DFT results

* As2PtU (P4/nmm): DFT-PBEsol volume per atom 18.1 Å3/atom
* Al2NiPt5 (I4/mmm): PET-OMat-S (machine-learned potential) volume per atom 14.5 Å3/atom
* tin selenide (Fmm2), at p = 1 GPa: r²SCAN+rVV10 volume per atom 27.5 Å3/atom; vs measured: SnSe (Fm-3m) at ambient pressure: volume 27.27 Å³/atom (diffraction)
* AgCrSnS3 (Cmcm): DFT-r2SCAN volume per atom 21.1 Å3/atom
* carbon dioxide (P4_2/mnm), at p = 4 GPa: HSE06+D3 volume per atom 11.8 Å3/atom; vs measured: CO2 (Pa-3) at ambient pressure: volume 14.82 Å³/atom (150 K, diffraction)
* As2Ga4NSb (I-42m), at p = 1 GPa: DFT-PBEsol volume per atom 20.0 Å3/atom
* BrCa2LiO2 (R-3m): SevenNet-0 (machine-learned potential) volume per atom 19.5 Å3/atom
* Sc5Ag4Zn (P4/mmm), -1.5% uniaxial strain along [110]: DFT-HSE06 volume per atom 19.8 Å3/atom